Computed values

[r2SCAN+rVV10] KUSe2Cl [No. 11]: net magnetic moment μ = 0.40 Bohr magnetons per atom
[r2SCAN+rVV10] EuBr2 [No. 85]: net magnetic moment μ = 2.33 Bohr magnetons per atom
[r²SCAN] TiFeIrGe [F-43m]: net magnetic moment μ = 0.00 Bohr magnetons per atom
[r²SCAN] Zn2SnSe4 [No. 82]: net magnetic moment μ = 0.00 Bohr magnetons per atom
[r2SCAN+rVV10] EuY2Se3 [P-3m1]: net magnetic moment μ = 1.17 Bohr magnetons per atom
[r2SCAN+U] Rb3Co2PaO6 [No. 12]: net magnetic moment μ = 0.50 Bohr magnetons per atom
[r²SCAN] Bi6TaO12 [R-3]: net magnetic moment μ = 0.00 Bohr magnetons per atom
[r2SCAN+D3(BJ)] MoAu5 [No. 10]: net magnetic moment μ = 0.51 Bohr magnetons per atom
[r²SCAN] Li2PaS3 [C2/m]: net magnetic moment μ = 0.00 Bohr magnetons per atom
[r2SCAN+D4] Sc3RhS6 [No. 15]: net magnetic moment μ = 0.00 Bohr magnetons per atom
[r²SCAN] Na2Cu2NpS4 [No. 12]: net magnetic moment μ = 0.33 Bohr magnetons per atom
[r2SCAN+U] Ca3Ni2V3O12 [No. 122]: net magnetic moment μ = 0.15 Bohr magnetons per atom
[r²SCAN] FeNi5Ge3 [No. 62]: net magnetic moment μ = 0.00 Bohr magnetons per atom
[r²SCAN] Na3Np2HfS6 [No. 12]: net magnetic moment μ = 0.00 Bohr magnetons per atom
[rev-vdW-DF2] Ag2CoGeSe4 [No. 31], 90-degree spiral spin configuration: net magnetic moment μ = 0.00 Bohr magnetons per atom
[r²SCAN] V2Ru5P [No. 55]: net magnetic moment μ = 0.00 Bohr magnetons per atom
[r2SCAN+U] ZnNiP2O7 [No. 14]: net magnetic moment μ = 0.00 Bohr magnetons per atom
[rev-vdW-DF2] LiTiSCl3 [No. 10]: net magnetic moment μ = 0.00 Bohr magnetons per atom
[r2SCAN+U+rVV10] CrNbO5 [No. 2]: net magnetic moment μ = 0.00 Bohr magnetons per atom
[r2SCAN+U] LiPbCrO4 [No. 74]: net magnetic moment μ = 0.00 Bohr magnetons per atom
[r²SCAN] NdMgAl44Si14 [No. 83] (remark: 4f moments left out): net magnetic moment μ = 0.00 Bohr magnetons per atom
[PBEsol] TaMnIrRh [Pmmm]: net magnetic moment μ = 0.50 Bohr magnetons per atom
[HSE06+D3(BJ)] MgVI4 [No. 10]: net magnetic moment μ = 0.50 Bohr magnetons per atom
[HSE06] Cs2CuCl4 [Pnma]: net magnetic moment μ = 0.14 Bohr magnetons per atom [experimental value: Cs2CuCl4 (I4/mmm): saturation moment per atom = 0.1457 μB (along c, 2 K, magnetometry)]
[r2SCAN+U+rVV10] AuCrF7 [No. 2]: net magnetic moment μ = 0.00 Bohr magnetons per atom
[r²SCAN] La2Co3CuGe4 [P-4m2]: net magnetic moment μ = 0.00 Bohr magnetons per atom
[HSE12] Fe6InSb [No. 123]: net magnetic moment μ = 2.25 Bohr magnetons per atom
[r²SCAN] VSe [P63/mmc]: net magnetic moment μ = 0.00 Bohr magnetons per atom
[r2SCAN+SOC] MgMnSe2 [No. 123] (remark: not the ground state): net magnetic moment μ = 1.25 Bohr magnetons per atom
[r²SCAN] GdO2 [C2/m]: net magnetic moment μ = 0.00 Bohr magnetons per atom
[PBEsol] hollandite KIr4O8 [No. 87]: net magnetic moment μ = 0.00 Bohr magnetons per atom
[r²SCAN] La4Au [No. 87]: net magnetic moment μ = 0.00 Bohr magnetons per atom